Computed values

* TiMo2TaSi4 (Pmm2): DFT (LDA) DOS near E_F (about ±0.2 eV) 0.465 states/eV per atom
* trigonal cadmium(II) sulfide (CdS) (P3221): rev-vdW-DF2 V/N 22.0 Å^3/atom [experiment: CdS (F-43m): volume = 24.81 Å³/atom (diffraction)]
* antifluorite disodium sulfide, sulfur self-interstitial (S_i), growth conditions giving the lowest defect formation energy: r2SCAN with HSE06 band edges (remark: further charges may be stable) E_form at the VBM (q = +3) 1.05 eV, E_form at the VBM (q = +2) 0.44 eV, E_form at the VBM (q = +1) 0.56 eV, E_form at the VBM (q = 0) 1.04 eV, E_form at the VBM (q = -1) 3.88 eV, E_form at the VBM (q = -2) 6.59 eV
* orthorhombic K2AgCoF6 (Immm): DFT-HSE06 maximum absolute site-projected moment within Co spheres 3.18 μ_B
* trigonal Rb3SrCa2Cl9 (P-3m1): r2SCAN+rVV10 strontium electric field gradient (V_zz) -1.30 ×10²¹ V/m², Sr-site field-gradient asymmetry parameter 0.00, abs(C_Q) for Sr 9.58 MHz, highest zero-field quadrupole resonance frequency of the Sr nuclei 1.60 MHz, calcium electric field gradient (V_zz) 0.115 ×10²¹ V/m², Ca-site field-gradient asymmetry parameter 0.00
* monoclinic TiTaAl2 (P2/m): DFT-PBEsol DOS near E_F (about ±0.2 eV) 0.901 states/eV per atom, avg. Fermi velocity v_F 2.832 10⁵ m/s
* double perovskite Sr2YbNbO6: DFT-PBEsol E_form -3.04 eV per atom
* orthorhombic Ca5Al2Si2N8 (Pbcn): DFT-r2SCAN aluminum electric field gradient (V_zz) 2.82 ×10²¹ V/m², Al-site field-gradient asymmetry parameter 0.69, abs(C_Q) for Al 9.99 MHz, highest zero-field quadrupole resonance frequency of the Al nuclei 2.78 MHz, silicon electric field gradient (V_zz) 3.95 ×10²¹ V/m², Si-site field-gradient asymmetry parameter 0.82
* CaZrSb (P4/nmm): r2SCAN+rVV10 resistivity–mean free path product along the worst axis 792 ×10⁻¹⁶ Ω m²
* MgCu2-type cerium dialuminide: DFT-r2SCAN density ρ 5.05 g/cc [experiment: density = 4.924 g/cm³ (X-ray density)]
* MoNi12Sn3 (P4/mmm): DFT-r2SCAN resistivity–mean free path product along the worst axis 44.9 ×10⁻¹⁶ Ω m², spin polarisation of the current 13 %
* tetragonal La2GeMoO8 (I-4): DFT-r2SCAN highest infrared-active longitudinal optical mode frequency 884 1/cm
* La3NiGa5 (P-62m): DFT-r2SCAN volume-normalized absorption cross section of a small nanosphere in water (400–700 nm) 12 μm²/μm³, volume-normalized absorption cross section of a small nanosphere in water (700–1350 nm) 4.0 μm²/μm³
* monoclinic SrC2N2Se2 (C2/c): PET-OMat-S (machine-learned potential) minimum optical phonon frequency ω_min at the Γ point (imaginary modes negative) 47.23 1/cm
* CaFe2O4-type CaCo2O4: r2SCAN+U energy above the convex hull 39 meV per atom, density ρ 5.64 g/cc
* triclinic C28H38Br2Cu2N2P2PtS2 (P-1): r2SCAN+rVV10 2p-projected electron count per N site in the occupied bands 3.5, DOS-weighted average of E − E_VBM over occupied N 2p states -4.29 eV, 1s-projected electron count per H site in the occupied bands 0.6, DOS-weighted average of E − E_VBM over occupied H 1s states -6.05 eV, 5d-projected electron count per Pt site in the occupied bands 8.7, DOS-weighted average of E − E_VBM over occupied Pt 5d states -2.90 eV
* La3Ni2Ge7 (Cmmm): DFT-r2SCAN reflectance at 450 nm 52 %, reflectance at 550 nm 54 %, reflectance at 633 nm 59 %, reflectance at 650 nm 60 %
* orthorhombic Rb2PtSe2 (Immm): DFT-HSE06 calculated smallest direct band-gap energy E_g,dir 2.69 eV, calculated E_gap with SO coupling 2.06 eV, calculated direct gap E_g,dir with spin-orbit coupling included 2.59 eV
* tetragonal Eu2Pt4AlSi3 (P-4m2): DFT-r2SCAN 5d-projected electron count per Eu site in the occupied bands 1.9, DOS-weighted average of E − E_F over occupied Eu 5d states -3.43 eV, 4f-projected electron count per Eu site in the occupied bands 6.7, DOS-weighted average of E − E_F over occupied Eu 4f states -0.32 eV, 5d-projected electron count per Pt site in the occupied bands 9.0, DOS-weighted average of E − E_F over occupied Pt 5d states -4.16 eV
* monoclinic SmTiO3Cl(001) surface (C2/m), Cl-terminated, with Sm beneath, from the bulk band edges: DFT-r2SCAN (remark: 4f levels left out) surface IP 7.63 eV
* monoclinic Sr2Mg2Ag (C2/c): DFT-r2SCAN bulk modulus 26 GPa
* tetragonal Ge3Si2 (I41/amd), neutral germanium vacancy defect (Vac_Ge) (next to 2 Ge and 2 Si), 30-atom simulation cell: DFT-r2SCAN (remark: doubtful: a label or description may not fit the structure that was computed) mean radial displacement of the defect's first coordination shell (positive outward) -0.592 Å, max. displacement of host atoms 2.161 Å
* B5N2As3 (R3m), at 3 GPa: WC DOS near E_F (about ±0.2 eV) 0.043 states/eV per atom
* orthorhombic Ta2V3B6 (Cmmm): DFT-r2SCAN elastic modulus c44 233 GPa, elastic modulus c55 262 GPa, elastic modulus c66 225 GPa